Simulation summary

1. orthorhombic Al₂SiO₅ [Pnnm, #58]: a learned potential, quasi-harmonic to first order, on a structure that the potential relaxed and DFT didn't thermal expansion coefficient along the c axis at 300 K from a machine-learned potential 0.4 ppm/°C [measured: linear thermal expansion coefficient 2.8 10⁻⁶/K (along c, 300 to 1273 K, powder XRD)]